{"formula": "Ba2TiS4", "sg": "I4/mmm", "xc": "r2SCAN+rVV10", "hole effective mass in the ab plane [mₑ]": 0.47}
{"formula": "Cu2S2Se2SiZn", "sg": "C2, monoclinic", "xc": "r2SCAN", "hole mass 4° off the bc-plane normal [mₑ]": 0.88, "m_h at 4° to [001] [mₑ]": 0.95, "hole effective mass along the b axis [mₑ]": 0.99}
{"formula": "TlAlSn2F8", "sg": "P-1", "xc": "r2SCAN", "m_h at 5° to [001] [mₑ]": 0.68, "hole mass 5° off the bc-plane normal [mₑ]": 9.1, "m_h* (4° from b*) [mₑ]": 15}
{"formula": "Ga2O18Se6Zn3", "sg": "P2_1/c, monoclinic", "xc": "r2SCAN", "valence-band hole effective mass at an angle of 15° to the reciprocal axis c* [mₑ]": 2.6, "hole effective mass at 15° from the a axis [mₑ]": 7.1, "hole effective mass along the b axis [mₑ]": 7.5}
{"formula": "Cd2HgO3", "sg": "R-3m, rhombohedral", "xc": "r2SCAN", "hole effective mass in the ab plane [mₑ]": 1.1, "hole mass parallel to the c-axis [mₑ]": 1.2}
{"formula": "BaMgH3F", "sg": "Cmcm", "xc": "r2SCAN", "hole mass parallel to the c-axis [mₑ]": 0.60, "hole effective mass along the b axis [mₑ]": 0.72, "hole eff. mass (a direction) [mₑ]": 0.78}
{"formula": "Br8CsGa2K", "sg": "R-3, rhombohedral", "xc": "r2SCAN+rVV10", "hole effective mass in the ab plane [mₑ]": 7.8, "hole mass parallel to the c-axis [mₑ]": 8.6}
{"formula": "BaBr6HgNp", "sg": "P312, trigonal", "xc": "r2SCAN+rVV10", "hole effective mass in the ab plane [mₑ]": 1.7, "hole mass parallel to the c-axis [mₑ]": 1.3}
{"formula": "LiSe2SnTl", "sg": "C2/m, monoclinic", "xc": "r2SCAN+rVV10", "hole effective mass at 4° from the a axis [mₑ]": 0.26, "valence-band hole effective mass at an angle of 4° to the reciprocal axis c* [mₑ]": 0.56, "hole effective mass along the b axis [mₑ]": 0.76}
{"formula": "CuMg2Nb2O8", "sg": "C2/c", "xc": "r2SCAN", "hole effective mass along the b axis [mₑ]": 9.5, "m_h at 2° to [001] [mₑ]": 9.6}
{"formula": "K3S6Sc2U", "sg": "C2/m, monoclinic", "xc": "r2SCAN", "hole effective mass along the b axis [mₑ]": 9.6, "hole eff. mass (a direction) [mₑ]": 13}
{"formula": "lutetium oxide iodide", "sg": "P4/nmm, tetragonal", "xc": "r2SCAN+rVV10", "hole effective mass in the ab plane [mₑ]": 0.46, "hole mass parallel to the c-axis [mₑ]": 4.6}
{"formula": "orthorhombic Bi2Se3", "sg": "Pnma", "xc": "r2SCAN+rVV10", "hole mass parallel to the c-axis [mₑ]": 0.71, "hole effective mass along the b axis [mₑ]": 0.82, "hole eff. mass (a direction) [mₑ]": 3.1, "lab value": "Bi2Se3 (R-3m): hole mass = 0.12 m_e, hole mass = 0.24 m_e (in the basal plane, magneto-transport)"}
{"formula": "strontium metavanadate", "sg": "Pnma, orthorhombic", "xc": "r2SCAN", "hole effective mass along the b axis [mₑ]": 8.2, "hole mass parallel to the c-axis [mₑ]": 9.1, "hole eff. mass (a direction) [mₑ]": 10}
{"formula": "antimony selenide iodide", "sg": "P2_1/m, monoclinic", "xc": "r2SCAN+rVV10", "hole mass along an axis tilted 3° from [101] [mₑ]": 0.72, "hole effective mass along the b axis [mₑ]": 1.1, "hole mass along an axis tilted 7° from [10−1] [mₑ]": 2.2}
{"formula": "Sb4SnTe7", "sg": "P-3m1, trigonal", "xc": "r2SCAN+rVV10", "hole effective mass in the ab plane [mₑ]": 0.085, "hole mass parallel to the c-axis [mₑ]": 0.26}
{"formula": "MgO6PdY2", "sg": "P2_1/c, monoclinic", "xc": "r2SCAN", "hole effective mass along the b axis [mₑ]": 2.3, "hole effective mass at 10° from the a axis [mₑ]": 2.4, "valence-band hole effective mass at an angle of 10° to the reciprocal axis c* [mₑ]": 3.3}
{"formula": "walstromite (BaCa2O9Si3)", "xc": "r2SCAN", "hole effective mass at 38° from the a axis [mₑ]": 1.4}
{"formula": "Eu2DyNbO6", "sg": "I4/m", "xc": "r2SCAN", "hole mass parallel to the c-axis [mₑ]": 39}
{"formula": "BaGa2SnSe6", "sg": "C2/c", "xc": "r2SCAN+rVV10", "hole mass 10° off the bc-plane normal [mₑ]": 0.65, "m_h at 10° to [001] [mₑ]": 1.6, "hole effective mass along the b axis [mₑ]": 1.6}
{"formula": "Li4O6RuSi", "sg": "C2, monoclinic", "xc": "r2SCAN", "hole eff. mass (a direction) [mₑ]": 3.4, "hole effective mass along the b axis [mₑ]": 3.6, "hole effective mass m_h* normal to the (001) plane [mₑ]": 6.7}
{"formula": "Br6LaSrTl", "sg": "P-31c, trigonal", "xc": "r2SCAN+rVV10", "hole effective mass in the ab plane [mₑ]": 0.80, "hole mass parallel to the c-axis [mₑ]": 0.89}
{"formula": "MnVO4", "sg": "Imma", "xc": "r2SCAN+U", "hole mass parallel to the c-axis [mₑ]": 3.4, "hole eff. mass (a direction) [mₑ]": 3.7, "hole effective mass along the b axis [mₑ]": 19}
{"formula": "BaNi3(CO3)4", "sg": "R32", "xc": "r2SCAN+U", "hole effective mass in the ab plane [mₑ]": 2.7, "hole mass parallel to the c-axis [mₑ]": 5.1}
{"formula": "C7H12O6", "sg": "P2_1, monoclinic", "xc": "r2SCAN+rVV10", "hole effective mass along the b axis [mₑ]": 3.8, "m*_h (∥ [101]) [mₑ]": 5.9}
{"formula": "IPdPr", "sg": "P-3m1, trigonal", "xc": "r2SCAN+rVV10", "hole effective mass in the ab plane [mₑ]": 1.6, "hole mass parallel to the c-axis [mₑ]": 0.79}
{"formula": "Tl2TcClF5", "sg": "I4mm", "xc": "r2SCAN", "hole effective mass in the ab plane [mₑ]": 6.0}
{"formula": "MgNa2O4Si", "sg": "Pc, monoclinic", "xc": "r2SCAN", "m_h at 9° to [001] [mₑ]": 3.9, "hole mass 9° off the bc-plane normal [mₑ]": 12, "hole effective mass along the b axis [mₑ]": 14}
{"formula": "F6Hg3O2Si", "sg": "P-3m1, trigonal", "xc": "r2SCAN+rVV10", "hole effective mass in the ab plane [mₑ]": 3.1, "hole mass parallel to the c-axis [mₑ]": 19}
{"formula": "C12H7FO3", "sg": "P-1, triclinic", "xc": "r2SCAN+rVV10", "hole effective mass at 2° from the a axis [mₑ]": 2.1, "effective hole mass along a direction 6 degrees from the crystallographic b axis [mₑ]": 11}
{"formula": "coffinite (uranous silicate)", "xc": "r2SCAN+U", "hole effective mass in the ab plane [mₑ]": 9.9}
{"formula": "potassium selenate tellurate", "sg": "C2/c, monoclinic", "xc": "r2SCAN", "hole effective mass at 6° from the a axis [mₑ]": 14, "valence-band hole effective mass at an angle of 6° to the reciprocal axis c* [mₑ]": 22, "hole effective mass along the b axis [mₑ]": 32}